Values from experiment

| formula | unit cell volume [Å³], measured |
|---|---|
| TiReSi (P-62m, 9 atoms per cell) | 128.6 |
| CeFe4Sb12 (filled skutterudite, Im-3, 34 atoms per cell) | 762.3 |
| CeRh3B (anti-perovskite, Pm-3m, 5 atoms per cell, X-ray diffraction) | 73.47 |
| TiRh3 (AuCu3 type, Pm-3m, Z = 1, alloys with 73 to 80 at.% Rh) | 55.87 |
| MnO (Fm-3m, Z = 4, diffraction) | 87.71 |
| K2ReCl6 (K2PtCl6 type, Fm-3m, 36 atoms per cell) | 958.6 |
| KReO4 (scheelite, I41/a, 24 atoms per cell) | 409 |
| VO2 (P21/c, Z = 4, diffraction) | 118 |